According to DFT-PBE, cubic BN (at a pressure of 20 GPa) has a ν_VRH of 0.142, a polycrystalline longitudinal elastic wave velocity vl of 16.57 km/s, a S-wave velocity of the polycrystalline material of 10.70 km/s and a Debye characteristic temperature from elastic data of 1961 K. When BN (cubic, F-43m) at ambient pressure is measured, the Poisson's ratio is 0.15. When BN (zinc blende, F-43m) at ambient pressure is measured, the longitudinal speed of sound is 16000 m/s, or 16 km/s (orientational average, inelastic X-ray scattering) and the transverse speed of sound is 11200 m/s, or 11.2 km/s (orientational average, inelastic X-ray scattering). When BN (zincblende, F-43m) at ambient pressure is measured, the Debye temperature is 1700 K (derived from infrared spectrum, infrared spectroscopy). At the DFT-r2SCAN level, BaRu3Sn6 (Cmcm) shows a magnetic moment of 0.0 μB/atom. At the DFT-HSE06 level, monoclinic NaTlBi2S4 (P2/m) shows a calculated band gap of 0.6 eV. According to r2SCAN+rVV10, monoclinic ScTeCl (C2/m) (remark: without LO-TO splitting) has a highest-frequency Γ mode without LO–TO splitting of 326 1/cm. At the DFT-PBEsol level, rhombohedral MnPt(CN)2 (R-3m) shows a magnetic moment of 0.0 μB/atom. According to r2SCAN+rVV10, orthorhombic Li2Si3O7 (Pbcm) has an average volume per atom of 12 Å^3/atom. In experiments on it, the volume is 11.95 Å³/atom (298 K, diffraction). At the VASP (PBEsol, Makov-Payne) level, a four-coordinate vacancy with two Al neighbors in HfO2 at a relative chemical potential Δμ(O) of −2 eV shows a trap depth of the first electron of 0.299 eV, a relaxation energy E_rel of the first electron of 1.24 eV and an effective U of 0.0617 eV. According to r2SCAN+U, triclinic Bi5Mn3Fe3O18 (P1) has an average volume per atom of 12 Å^3/atom. At the DFT-HSE06 level, tetragonal BaSrZnWO6 (I-4) shows an average volume per atom of 13 Å^3/atom. At the DFT-HSE06 level, CsLuBiF7 (Cmcm) shows a calculated minimum direct energy gap of 6.78 eV. According to DFT-r2SCAN, monoclinic Ca2Pt2Si (C2/c) has a crystal density of 8.01 g/cc, an energy relative to competing phases of -23 meV per atom, a cohesive energy (E_coh) of 5.12 eV atom⁻¹ and a DOS at EF of 0.42 per eV per atom. According to DFT-r2SCAN, RbIO3 (R3m) has a crystal density of 4.62 g/cc, an energy relative to competing phases of -115 meV per atom and a cohesive energy (E_coh) of 3.11 eV atom⁻¹. In the lab, it shows a density of 4.56 g/cm³. According to DFT-PBE, cubic Th3Ni3Sb4 (I-43d) has a magnetic moment of 0.0 μB/atom. At the r2SCAN+U level, orthorhombic Li3FeO4 (Pmn2_1) shows a crystal density of 2.84 g/cc and an energy relative to competing phases of 119 meV per atom. At the HSE06+D3 level, Li2PbO2 (Imm2) shows a calculated band gap of 3.0 eV. At the DFT-PBEsol level, monoclinic LiCrPb6S2 (Cm) shows a crystal density of 9.37 g/cc and a DOS at EF of 0.38 per eV per atom. According to DFT-PBE, rutile-type OsO2 (at a pressure of 5 GPa) has a lowest zone-centre optic mode frequency (negative when imaginary) of 152.6 1/cm. At the DFT-PBE level, tetragonal K3PdH5 (P4/mbm) shows a magnetic moment of 0.0 μB/atom. According to PBEsol, quasi-harmonic to first order, cubic Sc4Pt7Ga6 (Im-3m) has a mean linear thermal expansivity at 300 K calculated with the PBEsol functional of 10.2 10⁻⁶/K, a mean linear CTE (300–1000 K, PBEsol) of 10.7 10⁻⁶/K, a Grüneisen γ (PBEsol, 300 K) of 2.00 and a PBEsol thermal pressure coefficient at 300 K of 4.90 MPa/K. At the DFT-r2SCAN level, orthorhombic GdFe6Ga6 (Immm) shows a crystal density of 8.14 g/cc, an energy relative to competing phases of -5 meV per atom, a cohesive energy (E_coh) of 4.04 eV atom⁻¹ and a DOS at EF of 0.41 per eV per atom. According to r2SCAN+rVV10, tetragonal RbLiS (P4/nmm) has a crystal density of 2.99 g/cc, an energy relative to competing phases of -43 meV per atom and a cohesive energy (E_coh) of 3.25 eV atom⁻¹. At the DFT-r2SCAN level, yavapaiite-type BaGe(PO4)2 shows an enthalpy of formation of -2.6 eV atom⁻¹. At the HSE06@PBE level, Li3Sb (Fm-3m) (+1.6% uniaxial strain along [110], other dimensions held) shows a calculated direct gap Eg,dir of 3.014 eV. Experiment gives Li3Sb (Fm-3m) a smallest direct gap of 3.1 eV (film, optical). According to rSCAN, tetragonal YNi2Si2 (I4/mmm) has an average volume per atom of 15 Å^3/atom. In the lab, it shows a volume of 14.97 Å³/atom (diffraction). According to DFT-PBE, CsAl3S5 (P21) has a calculated band gap of 2.3 eV. At the DFT-PBEsol level, zinc-blende BP shows an elastic modulus C44 of 187.6 GPa, a ν_VRH of 0.135, a Vickers hardness (empirical model) of 24.66 GPa, a polycrystalline longitudinal elastic wave velocity vl of 11.35 km/s, a S-wave velocity of the polycrystalline material of 7.372 km/s and a Debye characteristic temperature from elastic data of 1065 K. In the lab, BP (F-43m) shows a C44 of 160 GPa (293 K), a Poisson's ratio of 0.19, a microindentation hardness of 37 GPa (sphalerite, low-temperature form) and a Debye temperature of 985 K. At the VASP (PBE+U) level, the barium–oxygen complex in a film of Ga15In21N36 of thickness 400 nm and dopant density 1×10¹⁷ cm⁻³ shows a transition level referenced to the VBM of 0.5585 eV, a Voc of 0.891 V and a dark current density (log10) of -12.9 A/cm². According to DFT-PBE, cubic LaIr2 (Fd-3m) has a shear modulus of elasticity of 65.8 GPa and a Young's modulus of 175 GPa. At the DFT (LDA) level, hexagonal ordered AlSe0.5S0.5 (P6_3mc) shows a calculated direct gap Eg,dir of 2.250 eV. At the DFT-HSE06 level, orthorhombic Cs2CeS3 (Cmc2_1) shows a calculated band gap of 2.3 eV. At the HSE06 with spin-orbit coupling level, stannite Cu2HgGeS4 (I-42m) shows a calculated band gap of 1.1 eV. Measurements on Cu2HgGeS4 (high-temperature orthorhombic, Pmn21) find a band gap of 1.6 eV. According to PBE+D3(BJ), rhombohedral ZnSiN2(11-20) surface (R-3m) (slab thickness = 5.7 Å) has a calculated direct gap Eg,dir of 1.135 eV.